{"compound": "orthorhombic CdZn₃S₄", "space_group": "Amm2, orthorhombic", "system": "biaxially strained by -0.8% in the (001) plane", "method": "B3LYP", "computed VBM–CBM gap [eV]": 3.11, "experiment": "Cd0.25Zn0.75S (alloy, P63mc): band gap 3.2 eV (film, optical absorption)"}
{"compound": "trigonal Ba₂CuZnO₂Se₂", "space_group": "P3m1, trigonal", "system": "absolute temperature 300 K", "method": "r2SCAN meta-GGA", "a-axis κph within one 100 nm crystallite [W m-1 K-1]": 2.2, "b-axis κph within one 100 nm crystallite [W m-1 K-1]": 2.2, "intragranular κ_lat along the c axis (grain size 100 nm) [W m-1 K-1]": 0.99}
{"compound": "triclinic TiV₅", "space_group": "P1̄, triclinic", "method": "DFT (PBEsol)", "bulk elastic modulus [GPa]": 176}
{"compound": "Ge2O3", "space_group": "R-3", "system": "at 600 K", "method": "r2SCAN+rVV10", "cutoff frequency for 50% of the phonon heat transport [cm-1]": 53, "cutoff frequency for 90% of the phonon heat transport [cm-1]": 125}
{"compound": "hexagonal Zr₂TiZn₆", "space_group": "P6/mmm, hexagonal", "method": "r2SCAN meta-GGA", "electric field gradient (EFG) Vzz at zirconium nuclei [×10²¹ V/m²]": -12.1, "EFG asymmetry parameter η at the Zr site": 0.03, "absolute value of eQV_zz/h at the zirconium nucleus [MHz]": 51.3, "highest nuclear quadrupole resonance frequency of zirconium [MHz]": 15.4, "electric field gradient (EFG) Vzz at titanium nuclei [×10²¹ V/m²]": -5.37, "EFG asymmetry parameter η at the Ti site": 0.06}
{"compound": "triclinic Li₂CaNpCl₈", "space_group": "P1̄, triclinic", "method": "r2SCAN+rVV10", "Nv at 300 K [per cm³]": 6.8e+20, "VB1–VB2 splitting in the spin channel of the VBM [eV]": 0.04, "ΔE to VB top of opposite spin [eV]": 0.70}
{"compound": "monoclinic KAsP₂S₆", "space_group": "P2₁, monoclinic", "method": "r2SCAN+rVV10", "electric field gradient (EFG) Vzz at potassium nuclei [×10²¹ V/m²]": -0.63, "EFG asymmetry parameter η at the K site": 0.94, "absolute value of eQV_zz/h at the potassium nucleus [MHz]": 0.912, "highest nuclear quadrupole resonance frequency of potassium [MHz]": 0.519, "electric field gradient (EFG) Vzz at arsenic nuclei [×10²¹ V/m²]": -13.6, "EFG asymmetry parameter η at the As site": 0.06}
{"compound": "ilmenite-type NiMnO₃", "space_group": "R3̄, rhombohedral", "method": "r2SCANh", "computed lowest direct bandgap [eV]": 3.06, "mass density [g/cm3]": 5.78, "formation energy ΔEcp relative to the most competing phases [meV/atom]": -47, "experiment": "NiMnO3 (rhombohedral, R-3): band gap 2.2 eV (nanostructure, UV-visible absorption)"}